We ran r²SCAN on Au4InSnBi2 (space group Imma) and found that its interband ε2 (3 eV) is 5.8 and its interband ε2 (5 eV) is 3.3.

When calcite-type sodium nitrate is calculated with r²SCAN, the electron Frohlich coupling is 10.6, the hole Frohlich coupling is 22.3 and the mean longitudinal polar phonon is 33 meV.

We ran r²SCAN+rVV10 on CsK2AlAs2 (space group Ibam) and found that its band centre from the valence band top (filled shells, As 4s) is -9.69 eV, its electrons per atom (filled shells, As 4p) is 4.4 and its band centre from the valence band top (filled shells, As 4p) is -1.43 eV.

When an atomically thin sheet of InSb2Se (bilayer, parallel stacking, Sb over Sb) is calculated with HSE06+D3(BJ), the density of states within about 0.2 eV of the Fermi level is 0.324 states/eV per atom.

We ran r²SCAN + SOC on holes in YWN3 (space group P21/m) and found that its Seebeck coefficient at 300 K (doping 1e+18 per cm³) is 642 μV/K, its Seebeck coefficient at 300 K (doping 1e+19 per cm³) is 444 μV/K, its Seebeck coefficient at 300 K (doping 1e+20 per cm³) is 255 μV/K and its Seebeck coefficient at 300 K (doping 1e+21 per cm³) is 96 μV/K.

We ran r²SCAN+rVV10 on Rb2La2USe6 (space group C2/m) and found that its magnetic moment is 0.0 μB/atom.

We ran r²SCAN+rVV10 on Cs4Ge(P2S6)2 (space group C2/c) and found that its computed band gap is 2.5 eV. In experiments on Cs4Ge(P2S6)2 (monoclinic), the band gap is 3.1 eV.

We ran HSE06 on AgTeS2 (space group Pmn2_1) (P = 3 GPa) and found that its density of states within about 0.2 eV of the Fermi level is 0.123 states/eV per atom.

We ran r²SCAN+rVV10 on LuTe3 (lutetium tritelluride) (space group Cmcm) and found that its permittivity at 633 nm (ε1) is -3.7 and its permittivity at 633 nm (ε2) is 2.7.

When VRhPd (space group I4mm) is calculated with r²SCAN, the field gradient Vzz (Pd) is 4.99 ×10²¹ V/m², the field gradient's asymmetry (Pd) is 0.06, the quadrupole coupling size (Pd) is 79.6 MHz and the highest NQR line (Pd) is 23.9 MHz.

When Rb2Ca2Si3O9 (space group Pc) is calculated with r²SCAN, the strongest Raman line is 653 cm-1, the strongest Raman line percent of area is 10, the strongest Raman line efficiency is 7.0 ×10⁻⁹ per cm per sr, the total Raman efficiency is 72 ×10⁻⁹ per cm per sr and the mean electronic permittivity is 2.49.

When a (210)-oriented BaAg2S2 surface (space group Pnma) is calculated with r²SCAN+rVV10, the surface energy is 0.7 J/m2.

When scheelite-type samarium arsenate is calculated with r²SCAN (remark: without LO-TO splitting), the highest zone-center phonon is 833 cm-1. In the lab, SmAsO4 (I41/amd) shows a highest zone-centre phonon of 879 cm⁻¹ (polarised Raman).

When Zr(AsO4)F (space group C2/m) is calculated with r²SCAN, the elastic constant (C11) is 212 GPa, the elastic constant (C12) is 51.9 GPa, the elastic constant (C13) is 104 GPa, the elastic constant (C22) is 271 GPa, the elastic constant (C23) is 54.2 GPa and the elastic constant (C33) is 237 GPa.

When Na2Ga2SeS2 (space group C2/m) is calculated with r²SCAN + SOC, the valence spin splitting is 0.00 meV, the valence spin splitting coefficient α is 0.00 eV Å, the conduction spin splitting is 0.00 meV and the conduction spin splitting coefficient α is 0.00 eV Å.

When C12H9CoO4 (space group C2/c) is calculated with r²SCAN+rVV10, the gap slope with pressure is 29.8 meV/GPa, the computed gap slope with log volume is -0.53 eV, the computed least direct gap slope with log volume is -0.53 eV and the hydrostatic bulk modulus is 17.7 GPa.

We ran r²SCAN+rVV10 on Ba2Sr4As3F2 (space group I4/mmm) and found that its field gradient Vzz (Ba) is -5.16 ×10²¹ V/m², its field gradient's asymmetry (Ba) is 0.00, its quadrupole coupling size (Ba) is 29.5 MHz, its highest NQR line (Ba) is 14.7 MHz, its field gradient Vzz (Sr) is 3.61 ×10²¹ V/m² and its field gradient's asymmetry (Sr) is 0.14.

When Zr6Pt7Al16 (space group Fm-3m) is calculated with r²SCAN, the plasma energy is 2.7 eV, the root mean square Fermi speed is 0.37 ×10⁶ m/s, the states of both spins at Fermi level is 0.35 per eV per atom, the electron phonon coupling lambda is 0.53, the transport electron phonon coupling is 0.44 and the phonon energy below which half of the transport coupling lies is 14 meV.

When holes in the valence band of BaSr2AsN (space group P4/mmm) is calculated with r²SCAN + SOC (remark: The undoped crystal's own electrons and holes change the coefficient by 10 μV/K or more up to 10¹⁹ per cm³ at 300 K, up to 10²⁰ at 600 K and up to 10²⁰ at 900 K, and the second set's often at heavier doping and lower temperature too. Those values, of which some even have their sign reversed, hang on the gap, and on giving electrons and holes the same relaxation time. r2SCAN usually makes a gap too narrow. HSE06 gives these bands a gap of 0.50 eV), the highest power factor over relaxation time (with a coefficient of at least 100 microvolt per K, 300 K) is 5.4 ×10¹⁰ W/(m K² s) and the highest power factor over relaxation time (with a coefficient of at least 100 microvolt per K, 600 K) is 31 ×10¹⁰ W/(m K² s).

When B-site Si in Mg3(BO3)F3 (space group P6_3/m) is calculated with r²SCAN with HSE06 band edges, the emission width at 300 K (hole capture at charge 0) is 0.98 eV.

We ran r²SCAN on a random solid solution of LaGa0.5Cu0.5O3 (space group R-3c) (remark: The cell didn't keep the structure that is given, since the atoms of one kind of site moved 0.19 Å together, so its values are those of a distorted form) and found that its mixing energy is 16.9 meV/atom, its interaction parameter is 0.338 eV per shared site, its net spin moment is 0.00 μB/atom, its density is 7.19 g/cm³ and its volume above Vegard's law is 0.6 %.

When La2YC6 (space group C2/m) is calculated with r²SCAN, the states at the Fermi level is 0.30 per eV per atom.

We ran r²SCAN on NiRuCuGe (space group F-43m) and found that its permittivity at 633 nm (ε1) is -1.7 and its permittivity at 633 nm (ε2) is 16.

When InSe(0001) (P-6m2) on top of trigonal MgAl2C2(0001) is calculated with r²SCAN+rVV10, the work of separation is 0.344 J/m², the shortest distance across is 3.11 Å and the interface dipole is 0.220 eV.